First-principles data

crystal  symmetry  functional  computed minimum direct band gap [eV]  experiment
dicesium potassium ferricyanide (Cs₂KFe(CN)₆)  P2₁/c  DFT-r2SCAN  0.97  -
niobium(V) oxynitride (NbON)  Pbca  DFT-HSE06  2.73  NbON (P21/c): band gap 2.1 eV (film)
Ca₂CrNbO₆  P2₁/c  DFT-HSE06  3.77  -
rock-salt manganous oxide  Fm-3m  DFT-HSE06  3.56  -